DFT (PBEsol) predicts that C2 In4 S1 Se1 (space group I$\bar{4}$) has a ΔE$_f$ of 0.17 eV/atom. r2SCAN meta-GGA predicts that Al1 Ge3 Pt2 Rh2 (space group Pm) has a ΔE$_f$ of -0.65 eV/atom. r2SCAN meta-GGA predicts that Sn2STe (space group P4/mmm) has a ΔE$_f$ of -0.24 eV/atom. r2SCAN meta-GGA gives Sn5Si3Ge8 (space group Pm) a ΔE$_f$ of 0.12 eV/atom. DFT-LDA gives La5 Si3 (space group P6$_3$/mcm) a ΔE$_f$ of -0.52 eV/atom. r2SCAN+rVV10 gives At2 Fr1 Li1 (space group P4/nmm) a ΔE$_f$ of -1.34 eV/atom. r2SCAN meta-GGA predicts that As1 Ru1 Sb1 (space group Pmn2$_1$) has a ΔE$_f$ of -0.35 eV/atom. r2SCAN meta-GGA predicts that Mo1 Pd1 Ti2 (space group Fm$\bar{3}$m) has a ΔE$_f$ of -0.40 eV/atom. r2SCAN meta-GGA predicts that Nb6FeSn2 (space group P-62m) has a ΔE$_f$ of -0.07 eV/atom. rev-vdW-DF2 predicts that Ti3SbGa2N2 (space group P3m1) (remark: doubtful: it includes the strain energy of another functional's geometry) has a ΔE$_f$ of -0.87 eV/atom. r2SCAN+rVV10 gives C$_{16}$H$_{22}$N$_2$O$_5$ (space group P1) a ΔE$_f$ of -0.33 eV/atom. r2SCAN meta-GGA predicts that stannite Cu$_2$FeSnS$_4$ has a ΔE$_f$ of -0.48 eV/atom. Measurements on Cu2FeSnS4 (I-42m) find a formation enthalpy of -417.3 kJ/mol (298.15 K, calorimetry of reaction from binary sulfides). r2SCAN meta-GGA gives ScPdGa (space group P-62m) a ΔE$_f$ of -0.89 eV/atom. r2SCAN meta-GGA gives Ba2 O6 Pa1 Pr1 (space group P2$_1$/c) a ΔE$_f$ of -3.54 eV/atom. DFT (PBEsol) predicts that V2Ru2Co3Pt (space group Fmmm) has a ΔE$_f$ of -0.22 eV/atom. r2SCAN meta-GGA predicts that a random alloy of AlAs$_{0.508}$P$_{0.492}$ (space group F$\bar{4}$3m) has a ΔE$_f$ of -0.68 eV/atom. DFT (PBEsol) predicts that Hg4ZnSe2Te3 (space group R3m) has a ΔE$_f$ of -0.20 eV/atom. r2SCAN meta-GGA predicts that Ge1 Ta5 (space group Cm) has a ΔE$_f$ of -0.12 eV/atom. revTPSS gives Mg3Co2 (space group P4132) a ΔE$_f$ of 0.13 eV/atom. r2SCAN meta-GGA gives B2 Fe5 Ta1 Zr2 (space group P4/mbm) a ΔE$_f$ of -0.24 eV/atom. r2SCAN+U+rVV10 predicts that Cl6 Fe2 I1 (space group C2/c) has a ΔE$_f$ of -0.82 eV/atom. optB88-vdW predicts that MgHg3Te4 (space group Amm2) (remark: doubtful: it includes the strain energy of another functional's geometry) has a ΔE$_f$ of -0.27 eV/atom. r2SCAN meta-GGA gives Ge1 La2 (space group Pnma) a ΔE$_f$ of -0.73 eV/atom. r2SCAN+rVV10 predicts that Cd1 S5 Zn4 (space group R3m) has a ΔE$_f$ of -0.92 eV/atom. DFT-LDA predicts that smithsonite (ZnCO$_3$) has a ΔE$_f$ of -1.72 eV/atom. As measured, it has a formation enthalpy of -817 kJ/mol (smithsonite, 298.15 K). HSE06 hybrid DFT predicts that Cd3ZnTe4 (space group Cm) has a ΔE$_f$ of -0.59 eV/atom. r2SCAN meta-GGA gives Ga5Ge2 (space group Cmc21) a ΔE$_f$ of 0.01 eV/atom. DFT (PBEsol) predicts that Hf2TiSiC4 (space group P3m1) has a ΔE$_f$ of -0.12 eV/atom. r2SCAN meta-GGA gives Ca1 Pd3 Si2 (space group Imma) a ΔE$_f$ of -0.82 eV/atom. r2SCAN meta-GGA gives Nb1 Ru1 V1 (space group P4/nmm) a ΔE$_f$ of -0.26 eV/atom. r2SCAN+rVV10 predicts that gamma-TiAl (space group P4/mmm) has a ΔE$_f$ of -0.44 eV/atom. In the lab, TiAl (P4/mmm) shows a formation enthalpy of -72.7 kJ/mol. r2SCAN meta-GGA predicts that Ru1 Zn3 (space group I4/mmm) has a ΔE$_f$ of -0.17 eV/atom.